Formula & Symmetry & Case & Method & Result & measured \\
\hline
SrMn$_{3}$O$_{4}$ & Pmn2$_{1}$ & transition: Curie & r2SCAN linear response & Curie-Weiss temperature by linear response -788 K & - \\
full-Heusler Ni$_{2}$MnSn & - & transition: Curie & PBE linear response & Curie-Weiss temperature by linear response 426 K & Curie-Weiss temperature 356 K (for Mn) \\
KNiCoF$_{6}$ & P4mm & - & r2SCAN linear response & Curie-Weiss temperature by linear response -355 K & - \\
MnPd$_{3}$O$_{4}$ & Cmmm & transition: Néel & r2SCAN+U linear response & Curie-Weiss temperature by linear response -91 K & - \\
CrSbS3 & Pnma & transition: Curie & PBE linear response & Curie-Weiss temperature by linear response 172 K; magnon bandwidth by linear response 52 meV; spin-wave stiffness by linear response 35 meV Å² & - \\